compound	space group	functional	remark	result	observed
monoclinic K3MoCl6 (tripotassium hexachloromolybdate)	P2_1/c, monoclinic	r2SCAN+U+rVV10	-	maximum on-site magnetic moment 2.17 μB; J_s 0.00 T; lowest energy among non-FM spin configurations, referenced to FM -1 meV per magnetic atom	-
rhombohedral HfMn3Co3Ni	R-3m, rhombohedral	DFT (r2SCAN)	-	maximum on-site magnetic moment 3.49 μB; J_s 1.60 T; abs((N_↑ − N_↓)/(N_↑ + N_↓)) at E_F 63 %; lowest energy among non-FM spin configurations, referenced to FM 125 meV per magnetic atom	-
Co3Ni	Pmma	DFT (r2SCAN)	-	maximum on-site magnetic moment 1.94 μB; J_s 1.66 T; abs((N_↑ − N_↓)/(N_↑ + N_↓)) at E_F 57 %; lowest energy among non-FM spin configurations, referenced to FM 112 meV per magnetic atom	-
orthorhombic Sc2Co2Al	Immm, orthorhombic	DFT (r2SCAN)	-	maximum on-site magnetic moment 0.83 μB; J_s 0.00 T; abs((N_↑ − N_↓)/(N_↑ + N_↓)) at E_F 0.00 %; lowest energy among non-FM spin configurations, referenced to FM -7 meV per magnetic atom	-
orthorhombic LaRuF7	Pna2_1, orthorhombic	r2SCAN+rVV10	the magnetic order is undecided	maximum on-site magnetic moment 1.16 μB; J_s 0.19 T; lowest energy among non-FM spin configurations, referenced to FM 0.0 meV per magnetic atom	-
trigonal YNiBO4	P-3m1, trigonal	r2SCAN+U	-	maximum on-site magnetic moment 1.79 μB; J_s 0.00 T; lowest energy among non-FM spin configurations, referenced to FM -1 meV per magnetic atom	-
rhombohedral Bi2CuFeO6	R3, rhombohedral	r2SCAN+U+rVV10	-	maximum on-site magnetic moment 3.77 μB; J_s 0.29 T; lowest energy among non-FM spin configurations, referenced to FM -216 meV per magnetic atom	-
monoclinic AuV2Se4	Cm, monoclinic	r2SCAN+rVV10	the magnetic order is undecided	maximum on-site magnetic moment 1.16 μB; J_s 0.00 T; abs((N_↑ − N_↓)/(N_↑ + N_↓)) at E_F 0.00 %	-
orthorhombic LaCoNi4	Cmmm, orthorhombic	DFT (r2SCAN)	-	maximum on-site magnetic moment 1.93 μB; J_s 0.44 T; abs((N_↑ − N_↓)/(N_↑ + N_↓)) at E_F 48 %; lowest energy among non-FM spin configurations, referenced to FM 51 meV per magnetic atom	-
monoclinic Sr4CoN3	C2/m, monoclinic	DFT (r2SCAN)	-	maximum on-site magnetic moment 2.05 μB; J_s 0.00 T; abs((N_↑ − N_↓)/(N_↑ + N_↓)) at E_F 0.00 %; lowest energy among non-FM spin configurations, referenced to FM -17 meV per magnetic atom	-
tetragonal Fe5Co2B2	I4_1/amd, tetragonal	DFT (r2SCAN)	-	maximum on-site magnetic moment 3.10 μB; J_s 2.15 T; abs((N_↑ − N_↓)/(N_↑ + N_↓)) at E_F 29 %; lowest energy among non-FM spin configurations, referenced to FM 13 meV per magnetic atom	-
LiFe2Rh3O8	R-3m	r2SCAN+U	-	maximum on-site magnetic moment 3.69 μB; J_s 0.00 T; lowest energy among non-FM spin configurations, referenced to FM -28 meV per magnetic atom	-
hexagonal KMoS	P6_3/m, hexagonal	DFT (r2SCAN)	the magnetic order is undecided	maximum on-site magnetic moment 0.08 μB; J_s 0.01 T; abs((N_↑ − N_↓)/(N_↑ + N_↓)) at E_F 2 %; lowest energy among non-FM spin configurations, referenced to FM 2 meV per magnetic atom	-
rhombohedral NiCrO3	R-3, rhombohedral	DFT (r2SCAN)	the magnetic order is undecided	maximum on-site magnetic moment 1.70 μB; J_s 0.00 T	-
CrCd3Al28Sb32	P-43m	r2SCAN+rVV10	-	maximum on-site magnetic moment 3.19 μB; J_s 0.00 T; abs((N_↑ − N_↓)/(N_↑ + N_↓)) at E_F 0.00 %; lowest energy among non-FM spin configurations, referenced to FM -7 meV per magnetic atom	-
orthorhombic Sc3RhB2	Pmmm, orthorhombic	DFT (r2SCAN)	-	maximum on-site magnetic moment 0.28 μB; J_s 0.00 T; abs((N_↑ − N_↓)/(N_↑ + N_↓)) at E_F 0.00 %; lowest energy among non-FM spin configurations, referenced to FM -7 meV per magnetic atom	-
rhombohedral Mg4VO5	R-3m, rhombohedral	DFT (r2SCAN)	-	maximum on-site magnetic moment 2.09 μB; J_s 0.00 T; lowest energy among non-FM spin configurations, referenced to FM -368 meV per magnetic atom	-
cubic Ti7CrC8	Fm-3m, cubic	DFT (r2SCAN)	-	maximum on-site magnetic moment 1.69 μB; J_s 0.00 T; abs((N_↑ − N_↓)/(N_↑ + N_↓)) at E_F 0.00 %; lowest energy among non-FM spin configurations, referenced to FM -46 meV per magnetic atom	-
triclinic Fe13Si2	P-1, triclinic	DFT (r2SCAN)	-	maximum on-site magnetic moment 2.75 μB; J_s 2.19 T; abs((N_↑ − N_↓)/(N_↑ + N_↓)) at E_F 30 %; lowest energy among non-FM spin configurations, referenced to FM 55 meV per magnetic atom	-
CeSb2	Cmce	r2SCAN+rVV10	the magnetic order is undecided	maximum on-site magnetic moment 0.88 μB; J_s 0.11 T; abs((N_↑ − N_↓)/(N_↑ + N_↓)) at E_F 66 %; lowest energy among non-FM spin configurations, referenced to FM 3 meV per magnetic atom	-
tetragonal Mn4AlSnGe	P4/nmm, tetragonal	DFT (r2SCAN)	the magnetic order is undecided	maximum on-site magnetic moment 3.91 μB; J_s 0.00 T; abs((N_↑ − N_↓)/(N_↑ + N_↓)) at E_F 0.00 %; lowest energy among non-FM spin configurations, referenced to FM -59 meV per magnetic atom	-
orthorhombic LiFeSiO4	C222_1, orthorhombic	DFT (r2SCAN)	-	maximum on-site magnetic moment 3.75 μB; J_s 0.00 T; lowest energy among non-FM spin configurations, referenced to FM -7 meV per magnetic atom	-
CrAsS	Pmn21	DFT (r2SCAN)	-	maximum on-site magnetic moment 2.81 μB; J_s 0.65 T; lowest energy among non-FM spin configurations, referenced to FM 7.2 meV per magnetic atom	-
trigonal YCuNiS4	P3m1, trigonal	r2SCAN+rVV10	the magnetic order is undecided	maximum on-site magnetic moment 1.29 μB; J_s 0.00 T	-
FePO4	I-4	r2SCAN+U	-	maximum on-site magnetic moment 3.86 μB; J_s 0.00 T; lowest energy among non-FM spin configurations, referenced to FM -15 meV per magnetic atom	FePO4 (Pnma): ordered moment 4.15 μB (for Fe, at 2 K, by neutron diffraction, on a powder)
monoclinic Fe2PtO5	C2/c, monoclinic	r2SCAN+U	-	maximum on-site magnetic moment 3.83 μB; J_s 0.00 T; lowest energy among non-FM spin configurations, referenced to FM -159 meV per magnetic atom	-
monoclinic Fe2Ni3	C2/m, monoclinic	r2SCAN+rVV10	-	maximum on-site magnetic moment 3.02 μB; J_s 1.69 T; abs((N_↑ − N_↓)/(N_↑ + N_↓)) at E_F 59 %; lowest energy among non-FM spin configurations, referenced to FM 88 meV per magnetic atom	Fe0.4Ni0.6 (alloy, Fm-3m): saturation moment per atom 1.5 μB (magnetisation)
tetragonal TiV5Ga2	P4_2/mcm, tetragonal	DFT (r2SCAN)	-	maximum on-site magnetic moment 1.33 μB; J_s 0.00 T; abs((N_↑ − N_↓)/(N_↑ + N_↓)) at E_F 0.00 %; lowest energy among non-FM spin configurations, referenced to FM -54 meV per magnetic atom	-
triclinic RuSiO6	P-1, triclinic	r2SCAN+rVV10	the magnetic order is undecided	maximum on-site magnetic moment 1.07 μB; J_s 0.06 T	-
FeCo3Al4	P4/mmm	DFT (r2SCAN)	-	maximum on-site magnetic moment 1.70 μB; J_s 0.10 T; abs((N_↑ − N_↓)/(N_↑ + N_↓)) at E_F 41 %	-
cubic MnIn30SiAs32	P-43m, cubic	r2SCAN+rVV10	the magnetic order is undecided	maximum on-site magnetic moment 4.15 μB; J_s 0.00 T; lowest energy among non-FM spin configurations, referenced to FM -2 meV per magnetic atom	-
monoclinic Ti2O3 (dititanium trioxide)	P2_1, monoclinic	r2SCAN+U	-	maximum on-site magnetic moment 0.72 μB; J_s 0.42 T; lowest energy among non-FM spin configurations, referenced to FM 5 meV per magnetic atom	-